Calculated properties

DFT-r2SCAN gives Ca5LaCo6N6 (P-4m2) a maximum on-site magnetic moment of 1.41 μB, a magnetisation μ_0M of 0.00 T, a magnitude of the spin polarization at the Fermi level of 0.00 % and an energy of the lowest non-ferromagnetic order relative to the ferromagnetic state of -168 meV per magnetic atom.

DFT-r2SCAN predicts that Rh2CoSn (I4/mmm) has a maximum on-site magnetic moment of 2.13 μB, a magnetisation μ_0M of 0.55 T and a magnitude of the spin polarization at the Fermi level of 21 %. In the lab, it shows a saturation moment per atom of 0.61 μB.

DFT-r2SCAN gives CoNiBe6 (Fm-3m, No. 225) a maximum on-site magnetic moment of 1.00 μB, a magnetisation μ_0M of 0.15 T, a magnitude of the spin polarization at the Fermi level of 20 % and an energy of the lowest non-ferromagnetic order relative to the ferromagnetic state of 18 meV per magnetic atom.

r2SCAN+rVV10 predicts that USnTe4 (Cmc21, No. 36) has a maximum on-site magnetic moment of 2.12 μB.

r2SCAN+rVV10 gives 2H-vanadium disulfide a maximum on-site magnetic moment of 0.92 μB, a magnetisation μ_0M of 0.00 T and an energy of the lowest non-ferromagnetic order relative to the ferromagnetic state of -1 meV per magnetic atom.

r2SCANh predicts that Li8CrO6 (P63cm, No. 185) (remark: the magnetic order is undecided) has a maximum on-site magnetic moment of 1.51 μB, a magnetisation μ_0M of 0.00 T and an energy of the lowest non-ferromagnetic order relative to the ferromagnetic state of 0.0 meV per magnetic atom.

DFT-r2SCAN gives FeNi2Rh3 (Cmmm, No. 65) (remark: the magnetic order is undecided) a maximum on-site magnetic moment of 3.31 μB, a magnetisation μ_0M of 1.09 T, a magnitude of the spin polarization at the Fermi level of 33 % and an energy of the lowest non-ferromagnetic order relative to the ferromagnetic state of 7 meV per magnetic atom.

DFT-r2SCAN predicts that Ba3Fe2Sc2Nb2As2N6S (I4/mmm, No. 139) has a maximum on-site magnetic moment of 2.82 μB, a magnetisation μ_0M of 0.00 T, a magnitude of the spin polarization at the Fermi level of 0.00 % and an energy of the lowest non-ferromagnetic order relative to the ferromagnetic state of -345.1 meV per magnetic atom.

DFT-r2SCAN gives V6Ni16Si7 (Fm-3m) a maximum on-site magnetic moment of 1.79 μB, a magnetisation μ_0M of 0.12 T, a magnitude of the spin polarization at the Fermi level of 4 % and an energy of the lowest non-ferromagnetic order relative to the ferromagnetic state of -30 meV per magnetic atom.

r2SCAN+rVV10 predicts that Bi2Ni2S5 (C2/m) has a maximum on-site magnetic moment of 1.33 μB, a magnetisation μ_0M of 0.00 T and an energy of the lowest non-ferromagnetic order relative to the ferromagnetic state of -102 meV per magnetic atom.

r2SCAN+rVV10 gives Ba5Ru2O9I2 (R3m) a maximum on-site magnetic moment of 1.41 μB, a magnetisation μ_0M of 0.00 T and an energy of the lowest non-ferromagnetic order relative to the ferromagnetic state of -24 meV per magnetic atom.

DFT-r2SCAN predicts that UPdSn (F-43m, No. 216) has a maximum on-site magnetic moment of 2.29 μB, a magnetisation μ_0M of 0.00 T, a magnitude of the spin polarization at the Fermi level of 0.00 % and an energy of the lowest non-ferromagnetic order relative to the ferromagnetic state of -47 meV per magnetic atom. Experimentally, UPdSn (antiferromagnetic phase, P63mc) has an ordered moment of 2 μB (for U).

DFT-r2SCAN gives LiIr2O6 (P321, No. 150) (remark: the magnetic order is undecided) a maximum on-site magnetic moment of 0.26 μB, a magnetisation μ_0M of 0.00 T, a magnitude of the spin polarization at the Fermi level of 1 % and an energy of the lowest non-ferromagnetic order relative to the ferromagnetic state of -2 meV per magnetic atom.

r2SCAN+rVV10 predicts that CsBaCa2Sb2 (P4/nmm, No. 129) (remark: the magnetic order is undecided) has a maximum on-site magnetic moment of 0.21 μB, a magnetisation μ_0M of 0.05 T and a magnitude of the spin polarization at the Fermi level of 78 %.

DFT-r2SCAN gives Ba2BiCoO6 (I4/mmm) (remark: the magnetic order is undecided) a maximum on-site magnetic moment of 2.72 μB and a magnetisation μ_0M of 0.00 T.

r2SCAN+U predicts that Fe3GaO4F4 (Pm) has a maximum on-site magnetic moment of 3.91 μB, a magnetisation μ_0M of 0.00 T and an energy of the lowest non-ferromagnetic order relative to the ferromagnetic state of -156 meV per magnetic atom.